Simulation summary

compound, space group, system, theory, remark, result, measured
CsV2TeO8, P-3, -, r2SCAN, -, DOS(EF) (with SOC) 0.34 per eV per atom, -
body-centered cubic elemental silver, -, 2.5 GPa, AM05, -, mean atomic volume 17 Å³ per atom, Ag (Fm-3m) at ambient pressure: volume = 17.06 Å³/atom (diffraction)
Bi2Te2Se/magnesium thioaluminate bilayer, -, -, HSE06 with r2SCAN's spin-orbit shift, -, calculated Eg(MgAl2S4) 3.02 eV, -
C6H10N4O4, P-1, -, r2SCAN+rVV10, -, E above hull 257 meV/atom; E_coh per atom 4.54 eV/atom; mass density 1.64 g/cm³, -
K3H2I3, C2/m, -, r2SCAN+rVV10, -, electron effective mass m* 0.55 m₀, -
Fe7Pt6, R-3m, (20-25) surface, r2SCAN, -, vacuum work function 4.7 eV, -
Ti4CSe5, C2/m, -, r2SCAN, -, real part of the relative permittivity at 633 nm 3.5; absorptive part ε2 of the complex permittivity for 633 nm light 13, -
B2 nickel monoaluminide, Pm-3m, "uniaxial ε_[110] = +2%, ε⊥ = 0", HSE06, -, frequency of the lowest Γ-point optical mode (negative values denote imaginary frequencies) 266.4 cm⁻¹, -
LaRhSn, P-62m, -, r2SCAN, -, mean atomic volume 23 Å³ per atom, -
Li5Al3B2Te10, I-42d, -, B3LYP, -, optical dielectric constant 5.85, -
Ag9Cu(101), P4/m, 10.1 Å thick film, EAM (force field), -, E_surf 1.1 J/m2, -
K2Na4Be2O5, P42/mnm, "Li on Be's site, in the growth that favours it most", r2SCAN with HSE06 band edges, further charges may be stable, formation energy E_f of the defect with charge +1 for a Fermi level at the top of the valence band 1.29 eV; formation energy E_f of the defect with charge 0 for a Fermi level at the top of the valence band 0.44 eV; formation energy E_f of the defect with charge -1 for a Fermi level at the top of the valence band 2.27 eV, -
AuSn3Sb2, Immm, -, r2SCAN+rVV10, -, width of the hyperbolic region 0.00 eV; interband ε2 averaged over 800–2500 nm 77, -
Y4InGa12, Im-3m, -, r2SCAN, -, real part of the relative permittivity at 633 nm -15; absorptive part ε2 of the complex permittivity for 633 nm light 36, -
Sr2ScSbO6, P2_1/c, neutral O monovacancy, r2SCAN, -, vacancy-induced change in total magnetic moment 0.00 Bohr magnetons, -
SnPtS4, P-3m1, "Se substituting for S (site 1 of 4), 1 in 24", PET-OMat-S+D3(BJ) (machine-learned potential), -, substitutional energy 0.3 eV, -
Zn3Mo2O9, P21/m, "interstitial Zn, in the growth that favours it most", r2SCAN with HSE06 band edges, further charges may be stable, formation energy (EF = Eg/2) 1.29 eV, -
Y5In4Ga, P4/mmm, -, r2SCAN, -, "unscreened Drude plasma energy 3.46 eV; minimum principal-axis bare plasma energy ħω_p,min 2.84 eV; energy of the lowest-lying plasmon 12.68 eV; LSPR quality factor −ε′/ε″ (λ = 633 nm) 0.10; percentage of solar radiation absorbed by an opaque slab 40 %; visible light transmittance of a 10 nm film 18 %", -
Fe3Rh5, Cmmm, -, r2SCAN, the magnetic order is undecided, total magnetic moment per atom 1.7 Bohr magnetons per atom, -
Ag2CuPO4, P1, -, r2SCAN, -, "constant-volume specific heat (Cv, 298 K) 0.405 J g⁻¹ K⁻¹", -
Nd2Bi, I4/mmm, -, r2SCAN+rVV10, -, number of electrons in occupied 5d states per Nd atom 2.3; mean energy of the filled neodymium 5d states measured from the Fermi level -1.53 eV; number of electrons in occupied 6s states per Bi atom 1.6; mean energy of the filled bismuth 6s states measured from the Fermi level -11.10 eV; number of electrons in occupied 6p states per Bi atom 3.7; mean energy of the filled bismuth 6p states measured from the Fermi level -2.70 eV, -
Th(C2O4)2·4H2O, C2/c, -, r2SCAN+rVV10, -, E above hull 52 meV/atom; E_coh per atom 5.10 eV/atom; mass density 3.17 g/cm³; energy of formation including the spin-orbit interaction -1.498 eV/atom, -
"Sn0.09375Si0.90625/germanium heterojunction, pseudomorphic on Si0.3125Ge0.6875(001)", -, -, HSE06+SOC, -, conduction-band edge of Ge above that of Sn0.09375Si0.90625 0.529 eV; valence-band edge of Sn0.09375Si0.90625 above that of Ge -0.571 eV; calculated Eg(Si0.90625Sn0.09375) 0.742 eV; calculated Eg(Ge) 0.699 eV, -
YSbS3, P2_1/m, Sb monovacancy, r2SCAN+rVV10 with HSE06 band edges, -, ε(3-/+) − Ev 0.53 eV; Ec − ε(3-/+) 0.85 eV, -